First-principles data

Calculations on YbAgSn [P-6m2] with r²SCAN yield a volume of 24 Å³ per atom. In the lab, YbAgSn (P-6m2) shows a volume of 24.03 Å³/atom (diffraction).
Calculations on Mg2Zn3Al [P63/mmc] with r²SCAN yield a volume of 17 Å³ per atom.
With r2SCAN+rVV10, we obtain for ZnIn2S4 [P3m1] a volume of 23 Å³ per atom. As measured, ZnIn2S4 (R3m) has a volume of 22.65 Å³/atom (diffraction).
Calculations on CaRe2O8 [P-3m1] with HSE06 yield a volume of 21 Å³ per atom.
With GGA-PBE, we obtain for Al2B2P2O11 [Cm] a volume of 22 Å³ per atom.
Calculations on Rb$_2$Ba$_2$V$_3$F$_{12}$ [R-3m] with r2SCAN+U yield a volume of 15 Å³ per atom.
Calculations on β-NiGa with r²SCAN yield a volume of 12 Å³ per atom. Measurements on it find a volume of 12.09 Å³/atom (diffraction).
With r2SCAN+rVV10, we obtain for KPtAs [P2$_1$3] a volume of 25 Å³ per atom.